First-principles data

Task: estimate the Boltzmann equation in r2SCAN+rVV10 result for Ca2PbO4 (Pbam) (temperature: 300).
Answer: average lattice thermal conductivity at 300 K from the Boltzmann transport equation with r2SCAN 8.72 W/mK, minimum over directions of the lattice thermal conductivity (LTC) at 300 K using r²SCAN with a dispersion correction 6.70 W/mK, lattice thermal conductivity anisotropy κ_max/κ_min at 300 K (dispersion-corrected r2SCAN) 1.9, mode-averaged phonon linewidth normalized by frequency at 300 K in r2SCAN with van der Waals corrections 1.7 % and fraction of the phonon thermal conductivity carried by interband tunneling at 300 K (r2SCAN BTE) 3.76 %

Q: What does HSE give for the (001) surface plane of SrNi4P2 (P4_2/mnm) (d_slab = 7.0 Å) (remark: doubtful: it includes the strain energy of another functional's geometry)?
A: The surface energy is 1.39 J m-2.

Task: estimate the r2SCAN+rVV10 result for Ba5SiAt4 (I4/m).
Answer: product of resistivity and electron mean free path along the least favourable axis 40.4 ×10⁻¹⁶ Ω m²

Q: What does HSE give for Zr4NiCo (I422)?
A: The lowest optical phonon frequency at Γ (imaginary shown as negative) is 87.20 cm^-1.

Task: estimate the r2SCAN + spin-orbit coupling result for valence-band holes in Ni2In-type CaF2.
Answer: S at carrier concentration 1e+18 cm⁻³ and T = 300 K 670 μV/K, S at carrier concentration 1e+19 cm⁻³ and T = 300 K 472 μV/K, S at carrier concentration 1e+20 cm⁻³ and T = 300 K 279 μV/K and S at carrier concentration 1e+21 cm⁻³ and T = 300 K 120 μV/K

Task: estimate the GGA-PBEsol result for Nd2O3 (C2/m).
Answer: volume per atom 14.5 A^3/atom
Experiment gives Nd2O3 (P321) a volume of 15.35 Å³/atom (diffraction).

Q: What does r²SCAN give for Ti3RhPtIn3 (P-6)?
A: The bulk modulus B0 is 134 GPa.

Task: estimate the PBEsol + spin-orbit coupling result for Ba2Bi3 (Immm).
Answer: unscreened plasma frequency 3.3 eV, square root of the mean-square Fermi velocity 0.59 ×10⁶ m/s, N(EF) for both spins 0.44 per eV per atom, electron-phonon interaction constant λel-ph 0.66, electron-phonon coupling parameter for transport 0.74 and phonon energy at which the cumulative transport electron-phonon coupling reaches half its total 6.7 meV